Calculated properties

Calculations on ThGa2 [I41/amd] with r²SCAN yield a Re(ε) at 633 nm of 3.9 and an ε″(633 nm) of 25.
With r²SCAN, we obtain for Y3Sc2S7 [Cm] (remark: metallic, and in good metals electrons carry most of the heat) a bulk/shear modulus ratio of 1.87, a compressional wave velocity of 6.24 km/s, a transverse sound velocity of 3.49 km/s, an average acoustic velocity of 3.88 km/s, a Debye temperature of 417 K and a lower limit of lattice thermal conductivity of 0.96 W/mK.
Calculations on Ba2CuIO6 [I4/mmm] with r²SCAN yield a ΔH_f of -1.68 eV/atom.
With r2SCAN+rVV10, we obtain for BiSiTe3 [R-3] (temperature: 300 K) a 50% quantile of the κ_L-weighted phonon frequency distribution for a 100 nm grain size of 30 cm⁻¹ and a 90% quantile of the κ_L-weighted phonon frequency distribution for a 100 nm grain size of 82 cm⁻¹.
Calculations on Ag2Mo2O7 [P-1] with r2SCAN+D3 yield a calculated electronic band gap of 1.98 eV. In experiments on it, the band gap is 2.63 eV (diffuse reflectance).
With r2SCAN+rVV10, we obtain for glassy Se0.71Si0.29 (remark: a learned potential made the glass) a harmonic heat capacity at 500 K of 0.372 J g⁻¹ K⁻¹ and a harmonic heat capacity at 600 K of 0.377 J g⁻¹ K⁻¹.
Calculations on TiIr3Zn2 [Cmmm] with r²SCAN yield a stiffness coefficient c11 of 411 GPa, a stiffness coefficient c12 of 128 GPa, a stiffness coefficient c13 of 187 GPa, a stiffness coefficient c22 of 411 GPa, a stiffness coefficient c23 of 186 GPa and a stiffness coefficient c33 of 349 GPa.
Calculations on HfZr2NbS8 [C222] with GFN1-xTB (tight binding) yield a density of states N(E) averaged over approximately E_F ± 0.4 eV of 0.672 states/eV per atom.
With r²SCAN, we obtain for W2Rh3Zn [P4/mmm] an avg. Bader charge (W) of 0.78 e, an avg. Bader charge (Rh) of -0.64 e and an avg. Bader charge (Zn) of 0.36 e.
Calculations on Pd5CuAu6 [Immm] with r²SCAN yield a N(E_F) with SOC of 0.44 per eV per atom.
With r2SCAN with spin–orbit coupling, we obtain for MgIn2Te4 [I-4] a 900 K conductivity-to-relaxation-time ratio (undoped) of 0.00067 ×10¹⁸ per Ω m s.
Calculations on Rh2Ni3 [Immm] (-1.5% biaxial strain in the (100) plane) with SevenNet-l3i5 (machine-learned potential) yield a lowest zone-center optical phonon frequency (negative if imaginary) of 93.52 cm⁻¹.